galena (lead(II) sulfide) (space group Fm-3m) | rev-vdW-DF2 | volume: 27.6 Å³ per atom [observed: volume 26.06 Å³/atom (250 K, diffraction)]
tetragonal TiTaGe₂ (space group P4mm) | DFT-PBEsol | volume: 16.2 Å³ per atom